Benchmark for NiB (Cmcm)

Lattice thermal conductivity at 300 K. Calculations give 24 W/(m K) with r²SCAN. Experiment gives 22 W/(m K) (thermal conductivity) and 21.9 W/(m K) (thermal conductivity).

Density. Calculations give 7.35 g/cm³ with r²SCAN+rVV10, 7.36 g/cm³ with PBEsol, 7.306 g/cm³ with r²SCAN, 7.132 g/cm³ with PBE and 7.38 g/cm³ with revTPSS. Measurements give 7.13 g/cm³ (CrB type) and 7.17 g/cm³ (orthorhombic, theoretical density from lattice).

Entropy at 300 K. Calculations give 34.46 J/(K mol NiB) with PBEsol, 34.12 J/(K mol NiB) with PET-OMAD-S (machine-learned potential) and 34.48 J/(K mol NiB) with r²SCAN. Experiment gives 30.1 J/(mol K) (standard entropy, 298 K).

Heat capacity at 300 K. Calculations give 37.42 J/(K mol NiB) with PET-OMAD-S (machine-learned potential), 37.9 J/(K mol NiB) with r²SCAN and 37.88 J/(K mol NiB) with PBEsol. Experiment gives 34.63 J/(mol K) (heat capacity, 298.15 K).

Resistivity at 300 K. Calculations give 9.7 μΩ cm with r²SCAN and 10.17 μΩ cm with PBEsol. In the lab it is 50 μΩ cm (298 K).

Formation energy. Calculations give -0.17 eV/atom with the RPA on formation and cohesion (on PBEsol's orbitals), -0.21 eV/atom with BEEF-vdW, with its ensemble's spread, -0.309 eV/atom with LDA, -0.239 eV/atom with HSE06, -0.304 eV/atom with revTPSS, -0.243 eV/atom with PBE, -0.231 eV/atom with revPBE, -0.302 eV/atom with PBEsol, -0.17 eV/atom with rVV10, -0.111 eV/atom with BLYP, -0.273 eV/atom with r²SCAN+D4, -0.273 eV/atom with TPSS, -0.274 eV/atom with vdW-DF-cx and -0.233 eV/atom with PBE0. In the lab it is -46.4 kJ/mol, or -0.24 eV/atom (formation enthalpy, orthorhombic, 298 K) and -46 kJ/mol, or -0.2384 eV/atom (formation enthalpy, quoted from thermochemical reference data).